Compound	Space group	Case	Theory	Remark	Highest phonon wavenumber at q = 0 (without LO–TO splitting) [1/cm]	experimental value
YGaCO	#166	same cell size and shape as YAlCO	HSE12	without LO-TO splitting	708	-
SnHg2MgTe4	I-4	-	HSE06	without LO-TO splitting	225	-
RbLuZnF6	#74	-	PBE0	without LO-TO splitting	542	-
OsPdBi	F-43m	-	PBEsol+SOC	without LO-TO splitting	178	-
LiLaSe2	#166	-	HSE06	without LO-TO splitting	240	-
Cd2Mg3S3Se2	R3m	-	PET-MAD-S 1.6 (machine-learned potential)	without LO-TO splitting	374	-
Cu2ZnSiS2Se2	#42	(001)-plane biaxial strain: -2%	HSE06	without LO-TO splitting	490	-
V6Ga2C	Immm	-	GGA-PBEsol	without LO-TO splitting	762	-
vanadium monotelluride	#129	-	r2SCAN+U+rVV10	without LO-TO splitting	259	-
NH4FeBr3	P1	-	r2SCAN+U+rVV10	without LO-TO splitting	3443	-
SnMoO4	#109	-	r²SCAN	without LO-TO splitting	734	SnMoO4 (P213): highest zone-centre phonon 911 cm⁻¹ (nanostructure, Raman)
W2V2Si3Ge	#6	-	GGA-PBEsol	without LO-TO splitting	439	-
Ge7Si5	#6	-	PET-MAD-S 1.6 (machine-learned potential)	without LO-TO splitting	485	-
Cr2AlB	P63/mmc	+0.8% uniaxial strain along [11-20]	r²SCAN	without LO-TO splitting	719	-
ScAgCuIn	#216	+2% equibiaxial strain in (001), other strain components zero	PET-OMat-S (machine-learned potential)	without LO-TO splitting	187	-
Y3Al3Cr2O12	#230	-	r2SCAN+U	without LO-TO splitting	845	-
Ca2SnGeSe4	#10	-	r2SCAN+rVV10	has imaginary modes; without LO-TO splitting	224	-
BiSbAlS4Br	#8	-	SevenNet-l3i5+D3(BJ) (machine-learned potential)	without LO-TO splitting	336	-
NbNi2Al	P4/mmm	-	SevenNet-0 (machine-learned potential)	without LO-TO splitting	267	-
cesium lead bromide	#167	(0001)-plane biaxial strain: +3%	GGA-PBEsol	without LO-TO splitting	150	-
BaTa2S6	#162	-	HSE06	without LO-TO splitting	402	-
barysilite (Pb8MnSi6O21)	-	-	r2SCAN+U	without LO-TO splitting	978	-
Ga2AlAsP4	#38	-	HSE06	without LO-TO splitting	456	-
Ga5As4P	#44	-	GFN1-xTB (tight binding)	without LO-TO splitting	312	-